Calculated properties

Task: estimate the HSE result for Ba3MoO6 [R-3, No. 148].
Answer: calculated band gap 3.57 eV

Q: What does GGA-PBE give for half-Heusler NiSnTh?
A: The calculated band gap is 0.28 eV.

Task: estimate the HSE06@PBE result for MgCdZnO3 [Cmc21].
Answer: calculated band gap 2.31 eV

Task: estimate the DFT-LDA result for CoPtCu4 [R-3m].
Answer: calculated band gap 0.00 eV

Task: estimate the optB86b-vdW result for Bi2ITe [R-3m, No. 166].
Answer: calculated band gap 0.00 eV

Q: What does GW (G₀W₀@HSE06) give for HfIrLiSn [F-43m, No. 216] (start: HSE06)?
A: The calculated band gap is 2.26 eV.

Q: What does HSE give for Sr2CaZnSn2 [Pmc21]?
A: The calculated band gap is 0.16 eV.

Q: What does GW (G₀W₀@PBE) give for 1T-SSeSn (+3% biaxial strain parallel to (0001), zero out-of-plane strain)?
A: The calculated band gap is 1.17 eV.
In the lab, SSeSn (alloy, P-3m1) shows a band gap of 1.59 eV (nanostructure, diffuse reflectance).

Q: What does GW (G₀W₀@PBE) give for alpha-germanium monotelluride ((0001) biaxial strain, ε = -2%) (remark: doubtful: the gap is so narrow that the bands may be crossed or inverted)?
A: The calculated band gap is 0.12 eV.
As measured, unstrained GeTe (distorted rock salt, R3m) has a band gap of 0.6 eV.

Q: What does GW (G₀W₀@PBE) give for F3Mg3N [Pm-3m, No. 221] ((111) biaxial strain, ε = -1.2%)?
A: The calculated band gap is 6.62 eV.

Task: estimate the optB86b-vdW result for a (100)-oriented slab of InNiPdSb (thickness t ≈ 7 Å (ordered-cell indices), Ga substitution at the outermost In sites).
Answer: calculated band gap 0.00 eV

Task: estimate the HSE result for AgCuLu2Te4 [P2/m, No. 10].
Answer: calculated band gap 1.26 eV

Q: What does HSE06@PBE give for orthorhombic lead dichloride (remark: doubtful: the k-points may have missed a band edge, or a crossing of bands)?
A: The calculated band gap is 4.76 eV.
Experimentally, it has a band gap of 4.86 eV (orthorhombic, 5 K, from n=1 and n=2 excitons, assumed hydrogenic, exciton series).

Task: estimate the GW (G₀W₀@LDA) result for zinc-blende SiGe [F-43m].
Answer: calculated band gap 0.98 eV
In the lab, Si0.5Ge0.5 (alloy, amorphous) shows an optical gap of 1.43 eV (film, hydrogenated a-Si,Ge:H, about 50 at.% Ge, magnetron sputtered, Tauc plot).

Task: estimate the r²SCANh result for Ge2BiP3 [Pnma].
Answer: calculated band gap 1.88 eV

Q: What does r²SCAN give for PbTiO4 [P2/c]?
A: The calculated band gap is 2.01 eV.

Task: estimate the r²SCANh result for AlAuHf [F-43m, No. 216].
Answer: calculated band gap 1.17 eV

Task: estimate the vdW-DF-cx result for delafossite silver indium oxide [R-3m, No. 166] ((0001) biaxial strain, ε = +0.5%).
Answer: calculated band gap 0.36 eV
When unstrained AgInO2 (R-3m) is measured, the band gap is 2.0 eV.

Task: estimate the HSE06@PBE result for Ge2Si [I41/amd, No. 141] ((001) biaxial strain, ε = +2%) (remark: doubtful: a single step from semilocal orbitals may not be sound here).
Answer: calculated band gap 0.57 eV

Task: estimate the r²SCAN result for HgMgS2 [P-4m2, No. 115] ((001) biaxial strain, ε = -1%).
Answer: calculated band gap 1.52 eV

Task: estimate the GGA-PBEsol result for AgLi [Pm-3m, No. 221] (fixed ScAg cell).
Answer: calculated band gap 0.00 eV

Q: What does r²SCAN give for Li5O8V3 [F222, No. 22]?
A: The calculated band gap is 0.44 eV.

Q: What does r²SCAN+U give for CuF6FeK2 [I4/mmm, No. 139]?
A: The calculated band gap is 0.50 eV.

Q: What does HSE give for rubidium metavanadate [Pbcm, No. 57]?
A: The calculated band gap is 4.69 eV.
As measured, it has a band gap of 3.1 eV (powder, 295 K, diffuse reflectance).

Q: What does GGA-PBE give for AlBe2LiS4 [Pmn21, No. 31]?
A: The calculated band gap is 3.88 eV.

Task: estimate the HSE result for O8PbRb2Se2 [R-3m, No. 166].
Answer: calculated band gap 5.27 eV

Q: What does HSE03 give for an ultrathin sheet of GaInTe3?
A: The calculated band gap is 0.55 eV.

Q: What does r²SCAN+U give for CrGeMnO6 [P42nm, No. 102]?
A: The calculated band gap is 0.86 eV.

Q: What does GGA-PBE give for rock-salt strontium sulphide?
A: The calculated band gap is 2.44 eV.
In the lab, it shows a band gap of 4.1 eV.

Q: What does HSE06+D3 give for CdZnCl4 [P2/c]?
A: The calculated band gap is 5.26 eV.

Task: estimate the PBE0 result for antiperovskite Ca3NSb.
Answer: calculated band gap 1.82 eV

Q: What does HSE give for wolframite-type indium orthotantalate?
A: The calculated band gap is 5.34 eV.